Calculated properties

r2SCAN meta-GGA predicts that Sc5Sn3P (P63/mcm) has a states at the Fermi level per eV per atom of its element (Sc 3d) of 0.51, a states at the Fermi level per eV per atom of its element (Sn 5s) of 0.006, a states at the Fermi level per eV per atom of its element (Sn 5p) of 0.14 and a states at the Fermi level per eV per atom of its element (P 3p) of 0.18.
r2SCAN meta-GGA predicts that HgRh2O4 (Fd-3m) has a density of 8.964 g/cm³, a mean distance to the nearest neighbour of 2.077 Å, a lattice constant a of 8.867 Å and a mean distance from the Hg site to its 4 nearest neighbours of 2.237 Å.
DFT (PBEsol) predicts that CdBeSSe (P3m1) (remark: doubtful) has a mean electronic relative permittivity of 6.549 and a long-wavelength refractive index (mean over directions) of 2.559.
r2SCAN meta-GGA predicts that TeO3 (Pnma) (at 600 K) has a median free path (heat carriers) of 32 nm, a median speed (heat carriers) of 4.8 km/s and a median lifetime (heat carriers) of 6.7 ps.
AM05 gives Ca5(PO4)3F (P63/m) an isotropic shear modulus of 39.6 GPa, an isotropic Young's modulus of 103 GPa, an isotropic Poisson's ratio of 0.295, an elastic constant C11 of 132 GPa, an elastic constant C12 of 37.6 GPa and an elastic constant C13 of 64.4 GPa. Measurements on it find a shear modulus of 46.4 GPa (apatite, powder, natural mineral, isotropic compact, extrapolated from high pressure to full density, ultrasonic wave propagation), a Young's modulus of 120 GPa (single crystal), a Poisson's ratio of 0.27 (fluorapatite), a C11 of 143.4 GPa (fluorapatite, single crystal, 298 K, natural crystal, ultrasonic pulse superposition), a C12 of 45 GPa (apatite) and a C13 of 63.1 GPa (by ultrasound, on a single crystal).
r2SCAN meta-GGA gives Sc2Zr5In (Amm2) a states at the Fermi level per eV per atom of its element (Sc 3d) of 0.94, a states at the Fermi level per eV per atom of its element (Zr 4d) of 1.17, a states at the Fermi level per eV per atom of its element (In 5s) of 0.038 and a states at the Fermi level per eV per atom of its element (In 5p) of 0.32.
r2SCAN meta-GGA predicts that Ru2HfSn (P4/mmm) has a states at Fermi level with spin-orbit coupling of 0.05 per eV per atom.
HSE06+D3(BJ) gives V2Se (P4/nmm) (remark: doubtful: it includes the strain energy of another functional's geometry) a formation energy of -0.52 eV per atom.
r²SCAN+rVV10 predicts that HfSb6SiTe12 (P3m1) has an exfoliation energy of 26.4 meV/Å² and an exfoliation energy without the dispersion term of 8.6 meV/Å².
r2SCAN meta-GGA predicts that Y2Rh12P7 (P-3) has a calculated band gap of 0.00 eV.
r2SCAN meta-GGA gives SrMg2Pd3 (P6/mmm) a bulk modulus of 76 GPa.
r2SCAN meta-GGA predicts that Nb14MoPd (P4/mmm) has a colour CIELAB (L*) of 84, a colour CIELAB (a*) of 1, a colour CIELAB (b*) of 6 and a colour CIELAB (C*) of 6.
r2SCAN meta-GGA gives Co4Pt5 (I4/mmm) a sizes of spin moments (with spin-orbit coupling, Co) of 2.16 μB, a sizes of spin moments (with spin-orbit coupling, Pt) of 0.28 μB and a net spin moment (with spin-orbit coupling) of 9.50 μB per formula unit.
MACE-MPA-0 (machine-learned potential) gives BaCaTaNbO6 (F-43m) (+1% uniaxial strain along [001]) an energy relative to the unstrained cell of 1.185 meV/atom and a uniaxial stress, positive in tension of 2.741 GPa.
r²SCAN+rVV10 gives PdSnS (P213) a shear modulus of 51 GPa and a Young's modulus of 133 GPa.
r²SCAN+rVV10 gives a self-localized hole in Ga2TeS2 (I41md) a trapping energy of 0.07 eV, a level above valence band of 0.29 eV and a distortion energy of 0.22 eV.